{"compound": "HoTa3O9", "space_group": "P21/m", "method": "DD-r2SCANH", "remark": "4f levels left out", "excess of the least direct gap over the band gap by DD-r2SCANH [eV]": 0.14}
{"compound": "LaPd2Al2", "space_group": "P4/nmm", "system": "+1% biaxial strain in the (001) plane", "method": "PET-OMAD-S (machine-learned potential)", "lowest optical phonon at the zone centre (negative if imaginary) [cm⁻¹]": 53.40}
{"compound": "Co9Ge4B2", "space_group": "I-42m", "method": "r2SCAN meta-GGA", "density [g/cm³]": 8.73, "energy above competing phases [meV/atom]": 25, "cohesive energy [eV/atom]": 4.80, "states at Fermi level [per eV per atom]": 0.40}
{"compound": "orthorhombic Rb2PdCr2Te2Se2", "space_group": "Fmm2, #42", "method": "r2SCAN+rVV10", "shear modulus [GPa]": 11, "Young's modulus [GPa]": 28}
{"compound": "tetragonal SrO2", "space_group": "I4/mmm, #139", "method": "r2SCAN meta-GGA", "volume [Å³ per atom]": 13.9, "measured": "volume 13.76 Å³/atom (diffraction)"}
{"compound": "tetragonal Sc4TiN5", "space_group": "I4/mmm, #139", "method": "r2SCAN meta-GGA", "density [g/cm³]": 4.52, "energy above competing phases [meV/atom]": 15, "cohesive energy [eV/atom]": 6.60, "states at Fermi level [per eV per atom]": 0.15}
{"compound": "La2PdAg", "space_group": "P21/m", "method": "r2SCAN meta-GGA", "nearest neighbours (Pd–Ag) [Å]": 3.04, "nearest neighbours (La–Pd) [Å]": 3.11}
{"compound": "monoclinic Hf2TiSnS6Se2", "space_group": "Cm, #8", "method": "r2SCAN-L", "remark": "doubtful: it includes the strain energy of another functional's geometry", "energy of formation [eV per atom]": -1.27}
{"compound": "Mg2ZrPd", "space_group": "F-43m", "method": "r2SCAN meta-GGA", "interband ε2 (0.5 eV)": 35, "interband ε2 (0.75 eV)": 30, "interband ε2 (1 eV)": 29, "interband ε2 (1.25 eV)": 40, "interband ε2 (1.5 eV)": 34, "interband ε2 (2 eV)": 30}
{"compound": "1T-ZrTe2", "space_group": "P-3m1", "method": "r2SCAN+rVV10", "width of hyperbolic range [eV]": 0.01, "mean interband ε2 from 800 to 2500 nm": 15}
{"compound": "trigonal TiPtS3Te", "space_group": "P3m1, #156", "method": "DFT-LDA", "remark": "doubtful: it includes the strain energy of another functional's geometry", "energy of formation [eV per atom]": -0.85}
{"compound": "trigonal Tl2Sn(PO4)2", "space_group": "P-3, #147", "method": "r2SCAN meta-GGA", "electrons per atom (filled shells, Tl 6s)": 1.9, "band centre from the valence band top (filled shells, Tl 6s) [eV]": -2.42, "electrons per atom (filled shells, Tl 6p)": 0.5, "band centre from the valence band top (filled shells, Tl 6p) [eV]": -2.75, "electrons per atom (filled shells, Sn 5s)": 0.6, "band centre from the valence band top (filled shells, Sn 5s) [eV]": -8.36}
{"compound": "hexagonal SnTa3Te6", "space_group": "P63/mcm, #193", "method": "r2SCAN+rVV10", "unscreened plasma energy of free electrons [eV]": 1.97, "least unscreened plasma energy over polarisations [eV]": 1.24, "lowest plasmon [eV]": 17.80, "sunlight absorbed by an opaque piece [%]": 61, "daylight through a 10 nm film [%]": 34, "width of hyperbolic range [eV]": 0.00}
{"compound": "MnTi2Te6", "space_group": "C2/m", "method": "r2SCAN+rVV10", "exfoliation energy [meV/Å²]": 21.6, "exfoliation energy [meV/atom]": 91, "layer states at Fermi level [per eV per atom]": 0.35, "layer work function [eV]": 4.95, "layer net moment [μB per formula unit]": 3.32}
{"compound": "amorphous Hf76Al12Zr12 oxide", "method": "r2SCAN+rVV10", "remark": "a learned potential made the glass; this method failed its lab check; its conductivities tend to be low", "Allen-Feldman thermal conductivity (100 K) [W/(m K)]": 0.412, "Allen-Feldman thermal conductivity (150 K) [W/(m K)]": 0.582, "Allen-Feldman thermal conductivity (200 K) [W/(m K)]": 0.713, "Allen-Feldman thermal conductivity (250 K) [W/(m K)]": 0.809, "Allen-Feldman thermal conductivity (400 K) [W/(m K)]": 0.966, "Allen-Feldman thermal conductivity (500 K) [W/(m K)]": 1.02}
{"compound": "monoclinic C9H18N2O3S", "space_group": "P21, #4", "method": "r2SCAN+rVV10", "electron mass (along a) [m_e]": 18, "electron mass (normal to the ab plane) [m_e]": 19, "electron mass (along b) [m_e]": 25}